Crystal, Symmetry, Case, Functional, Remark, Result, measured
orthorhombic AlCuAgPt, Pmmm, (001) plane strained biaxially by +1.6%, PBEsol, -, volume 14.3 Å³ per atom, -
tetragonal Fe2YGe2(103) slab, I4/mmm, terminated by Fe over Ge, r2SCAN, -, tensile surface stress averaged over directions 0.7 N/m, -
tetragonal CuCo2Nb, P4/mmm, in the NbRh2Cu lattice, PBEsol, -, lowest optical phonon at the zone centre (negative if imaginary) 82.07 cm⁻¹, -
MgSiAs2(110) (I-42d)/Sr2Ge(001) (Pnma), -, -, r2SCAN+rVV10 with HSE06 band edges, -, valence offset (film less substrate) -0.72 eV; conduction offset (film less substrate) 0.25 eV, -
tetragonal CoNb2Ti2, I4/mmm, -, r2SCAN, -, elastic constant (C11) 220 GPa; elastic constant (C12) 113 GPa; elastic constant (C13) 114 GPa; elastic constant (C33) 220 GPa; elastic constant (C44) 49.7 GPa; elastic constant (C66) 55.8 GPa, -
triclinic Zr3Sc4O12, P-1, at T = 300 K, r2SCAN, -, median free path (heat carriers) 41 nm; median speed (heat carriers) 4.4 km/s; median lifetime (heat carriers) 8.1 ps, -
Y3CuGa2Al3, P-62m, -, PBEsol, -, elastic constant C33 152.4 GPa; elastic constant C44 89.54 GPa; Poisson's ratio (Hill average) 0.214; longitudinal speed of sound in a polycrystal 5.679 km/s; transverse speed of sound in a polycrystal 3.427 km/s; elastic Debye temperature 420.6 K, -
tetragonal Sb2O3, P-421c, -, vdW-DF-cx, -, theoretical smallest direct gap 2.241 eV, "Sb2O3 (Pccn): optical gap = 3.32 eV (taking the transition as direct, at an unstated temperature, by diffuse reflectance, on a powder)"
rhombohedral Sn3Li4Se8, R-3m, -, r2SCAN, -, theoretical least direct gap 0.73 eV; theoretical band gap with spin-orbit coupling 0.62 eV, -
trigonal Hg6Se5Te, P3m1, -, PBEsol, -, lowest optical phonon at the zone centre (negative if imaginary) 15.00 cm⁻¹, -
trigonal Fe2Ac3O9, P-3m1, -, r2SCAN+U, -, net magnetic moment 0.50 μB per atom, -
tetragonal AgPrO, P4/nmm, -, MACE-MPA-0 (machine-learned potential), -, lowest optical phonon at the zone centre (negative if imaginary) 43.94 cm⁻¹, -
tetragonal PtRh2Y3, P4/mmm, in the Sc3Rh2Pt lattice, MS-PBEl, doubtful, density of states within about 0.2 eV of the Fermi level 0.380 states/eV per atom, -
orthorhombic Cs2Te2, Pbam, Cs monovacancy, r2SCAN+rVV10 with HSE06 band edges, further charges may be stable, unpaired electrons (charge 0) 1; unpaired electrons (charge -1) 0.00, -
TiZrV2N4, P3m1, on the lattice of TiNbV2N4, r2SCAN, -, density of states within about 0.2 eV of the Fermi level 0.506 states/eV per atom, -
Zr2Ir4GaSi3, P-4m2, -, r2SCAN, -, mean interband ε2 from 800 to 2500 nm 26, -
tetragonal ZnCdHg2S4, I-42m, "H interstitial defect, growth conditions most conducive to defect formation", r2SCAN with HSE06 band edges, -, formation energy with Fermi level in mid gap 0.75 eV, -
monoclinic PtErF7, P21/c, -, r2SCAN, 4f levels left out, energy above hull 0.0 meV/atom; density 6.71 g/cm³; formation energy with spin-orbit coupling -2.878 eV/atom, -
tetragonal Rh4ZrMg2Ge, P4/mmm, -, SOGGA, -, theoretical band gap 0.00 eV, -
non-crystalline SiO2-B2O3-P2O5-ZnO (molar ratio 65.4:15.1:10.7:8.8), -, -, r2SCAN+rVV10, a learned potential made the glass, density 2.34 g/cm³, -
monoclinic Pt3FeSb8, P2/m, -, r2SCAN, -, "sizes of spin moments (with spin-orbit coupling, Fe) 1.64 μB", -
orthorhombic Ga3In3NSb5, Pmm2, -, r2SCAN, -, volume 24.4 Å³ per atom, -
monoclinic ordered ZrSe0.5S1.5(40-1) slab, C2/m, "terminated by Se over S, Zr and S", r2SCAN+rVV10, -, tensile surface stress averaged over directions 0.2 N/m, -
non-crystalline Si0.72Y0.28O0.78N0.72, -, -, r2SCAN+rVV10, a learned potential made the glass, harmonic heat capacity (500 K) 0.746 J/(g K); harmonic heat capacity (600 K) 0.791 J/(g K), -